Ac2 K3 La1 Te6 (C2/m) was studied in r2SCAN+rVV10, where its electric field gradient Vzz at La equals 1.84 ×10²¹ V/m², its asymmetry parameter of the electric field gradient at La equals 0.17, its magnitude of CQ(La) equals 9.18 MHz, its highest-frequency La NQR line equals 1.96 MHz, its electric field gradient Vzz at Ac equals 4.43 ×10²¹ V/m² and its asymmetry parameter of the electric field gradient at Ac equals 0.20.

Within LDA (VWN), Ti2AlSb3 (P-4m2) is found to have a mean density of states in a window of roughly ±0.2 eV centred on EF of 0.499 states/eV per atom.

Within r2SCAN, Ag4 Ba1 In2 (I4/mcm) (remark: metallic, and in good metals electrons carry most of the heat) is found to have a K/G of 3.21, a speed of longitudinal sound waves of 3.33 km s⁻¹, a shear sound velocity of 1.56 km s⁻¹, a Debye velocity of 1.76 km s⁻¹, a ΘD of 182 K and a κph,min of 0.44 W/m·K.

Within r2SCAN+rVV10, Br13 Cu4 Rb3 Tm2 (Pn-3) is found to have a heat of formation of -1.46 eV per atom.

Within r2SCAN+U, Co1 Mg1 O12 P4 (C2/c) is found to have a single-axis rms displacement u_rms (Mg, 0 K) of 0.051 Å, a single-axis rms displacement u_rms (Co, 0 K) of 0.041 Å, a single-axis rms displacement u_rms (P, 0 K) of 0.040 Å and a single-axis rms displacement u_rms (O, 0 K) of 0.059 Å.

AlB2-type HoB2 was studied in PBE, where its heat of formation equals -0.60 eV per atom.

B15 Ca1 Gd2 K7 O30 (R32) was studied in r2SCAN, where its dNN(B–O) equals 1.33 Å, its dNN(Gd–O) equals 2.26 Å, its dNN(Ca–O) equals 2.35 Å and its dNN(K–O) equals 2.72 Å.

Al1 Si2 Y2 (Immm) was studied in PET-OMat-S (machine-learned potential), where its average volume per atom equals 20.4 Å^3/atom. Measurements on Al1 Si2 Y2 (Immm) find a volume of 20.17 Å³/atom (diffraction).

Within HISS, C1 O2 (Pbcn) (external pressure of 1 GPa) is found to have a computed electronic band gap of 9.42 eV.

Ca12Al14O33 (I-4) was studied in revTPSS, where its computed electronic band gap equals 2.25 eV. When Ca12Al14O33 (I-43d) is measured, the band gap is 7.0 eV (stoichiometric insulating C12A7, approximate).

Within PBEsol+SOC, Co5 Ir1 Ni3 (P31m) is found to have a mean density of states in a window of roughly ±0.2 eV centred on EF of 1.195 states/eV per atom, a largest local magnetic moment (spin contribution) of 1.708 μ_B and a largest magnitude of the atomic orbital moment μL of 0.133 μ_B.

Within r2SCAN+rVV10, tetragonal SnO2(110) with a trigonal MgAl2C2(10-11) overlayer is found to have a work of separation of 1.81 J/m2, a shortest film–substrate distance of 1.80 Å and an interfacial dipole shift of -1.60 eV.

Ca1 Fe4 Ge4 La1 (P4/mmm) was studied in PBEsol, where its heat of formation equals -0.43 eV per atom.

Au1 Ba1 Sn2 Zn1 (I-4m2) was studied in r2SCAN, where its imaginary dielectric function ε2 (interband only) at 3 eV equals 15 and its imaginary dielectric function ε2 (interband only) at 5 eV equals 5.6.

Hf1 Li1 O4 Sc1 (Imma) was studied in r2SCAN shifted to the HSE06 gap, where its direct absorption onset at α = 1 μm⁻¹ equals 5.67 eV, its computed absorption onset energy minus bandgap equals 0.19 eV, its direct absorption onset at α = 10 μm⁻¹ equals 6.07 eV, its linear absorption coefficient (direct transitions, 589 nm) equals 0.00 per μm and its ideal solar conversion efficiency of a 0.5 micron thick PV cell without phonon-assisted absorption equals 0.0 %.

Fe1 Ga1 Pt1 Ti1 (F-43m) was studied in r2SCAN, where its maximum local spin magnetic moment μ_spin within a sphere equals 2.19 μ_B.

Within r2SCAN, Bi1 C1 Zr3 (Cmcm) is found to have a number of 4d electrons per zirconium atom in filled states of 3.0, a centre of gravity of the occupied Zr 4d states with respect to the Fermi energy of -2.21 eV, a number of 2p electrons per carbon atom in filled states of 3.3, a centre of gravity of the occupied C 2p states with respect to the Fermi energy of -3.24 eV, a number of 6s electrons per bismuth atom in filled states of 1.6 and a centre of gravity of the occupied Bi 6s states with respect to the Fermi energy of -11.85 eV.

Within r2SCAN, PbVO3Cl (Pnma) is found to have an average volume per atom of 16.1 Å^3/atom.

Ca3 N3 V1 (Cmcm) was studied in r2SCAN, where its electron effective mass m* equals 1.10 m₀.

H3 K1 O6 Se2 (P21/c) was studied in r2SCAN+rVV10, where its electric field gradient Vzz at K equals -1.43 ×10²¹ V/m², its asymmetry parameter of the electric field gradient at K equals 0.26, its magnitude of CQ(K) equals 2.09 MHz and its highest-frequency K NQR line equals 1.05 MHz.

Within r2SCAN+U, Ba5 Mn4 O21 Y8 (I4/m) is found to have an electron effective mass m* of 3.60 m₀.

Within r2SCAN+rVV10, Ba1 Bi1 Mg1 Sb1 (I4/mmm) is found to have a density of states at the Fermi energy of 0.18 per eV per atom.

N6 Sr3 U1 Zr2 (C2/m) (absolute temperature 600 K) was studied in r2SCAN, where its frequency ω at which the normalized cumulative κL of 100 nm grains reaches 50% equals 85 cm^-1 and its frequency ω at which the normalized cumulative κL of 100 nm grains reaches 90% equals 179 cm^-1.

Cu9 La2 Mg3 (C222) was studied in r2SCAN, where its unscreened free-electron (Drude) plasma energy equals 3.93 eV, its minimum unscreened plasma energy over polarizations equals 3.69 eV, its lowest bulk plasmon energy equals 12.07 eV, its quasi-static Q_LSPR (−ε1/ε2) at 633 nm equals 0.51, its absorptance averaged over the solar spectrum in the opaque limit equals 33 % and its daylight transmittance of a 10 nm film equals 27 %.